First-principles data

Y3IrAl3SnGe [P-6], uniaxial strain ε = +1.5% along [11-20]
functional: r²SCAN
average volume per atom: 20.9 Å³ per atom

Cs2NaIrCl6 [Fm-3m]
functional: r²SCAN
average volume per atom: 27.3 Å³ per atom

CaCdOS [P63mc], +1.5% uniaxial strain along [0001]
functional: DFT-LDA
average volume per atom: 18.6 Å³ per atom

ZnAs2 [P-3m1]
functional: MACE-MPA-0 (machine-learned potential)
average volume per atom: 19.7 Å³ per atom
observed: ZnAs2 (P21/c): volume = 23.29 Å³/atom (diffraction)

NaCe2Se4 [I-42d]
functional: r²SCAN
average volume per atom: 25.0 Å³ per atom

Na2SrHfS4 [P2/m]
functional: r²SCAN
average volume per atom: 22.7 Å³ per atom

BaCrF6 [R-3m]
functional: WC
average volume per atom: 13.8 Å³ per atom
observed: volume = 13.83 Å³/atom (diffraction)

MgCdSe2 [P-4m2]
functional: r2SCAN+rVV10
average volume per atom: 27.2 Å³ per atom

TiMo3 [R-3m], (11-20) in-plane biaxial strain of +3%
functional: EAM (force field)
average volume per atom: 16.6 Å³ per atom

Sr6Mg7 [R-3m]
functional: r²SCAN
average volume per atom: 35.9 Å³ per atom

C13H8BrNO3S [P-1]
functional: r2SCAN+rVV10
average volume per atom: 11.1 Å³ per atom

CH6BF4N3 [R3m], at a pressure of 2 GPa
functional: HSE06+D3
average volume per atom: 8.2 Å³ per atom
observed: CH6BF4N3 (R3m) at ambient pressure: volume = 9.73 Å³/atom (diffraction)

Pd2AuZn6 [P-62m]
functional: r²SCAN
average volume per atom: 14.7 Å³ per atom

WOs3 [P6_3/mmc]
functional: r²SCAN
average volume per atom: 14.4 Å³ per atom

AlGaB2N3Sb [R3m], superlattice period 1 + 1
functional: r2SCAN+rVV10
average volume per atom: 11.5 Å³ per atom

Ca6HfS8 [Fm-3m], uniaxial strain ε = -3% along [111]
functional: MACE-MPA-0 (machine-learned potential)
average volume per atom: 24.1 Å³ per atom